Computed values

r2SCAN+rVV10 run on NiTi2Zn5 [I4/mmm, #139] finished: V/N = 13.7 Å³ per atom
r2SCAN+rVV10 run on RbBi3S5 [Pnma] finished: V/N = 28.0 Å³ per atom [experiment: RbBi3S5 (Pnnm): volume 27.56 Å³/atom (diffraction)]
bond-order (force field) run on Cd4SeTe3 [Pm], -1% biaxial strain in the (001) plane finished: V/N = 31.9 Å³ per atom
r²SCAN run on ThMo6S8 [R-3] finished: V/N = 18.4 Å³ per atom
r²SCAN run on LaNiZr2 [P4/mmm, #123] finished: V/N = 21.9 Å³ per atom
GGA-PBEsol run on Ti4W5 [P-3m1, #164] finished: V/N = 15.6 Å³ per atom
GGA-PBEsol run on ScPd2AgGa2 [P-3m1] finished: V/N = 16.0 Å³ per atom
r²SCAN run on F2S [P42/mnm, #136] finished: V/N = 22.8 Å³ per atom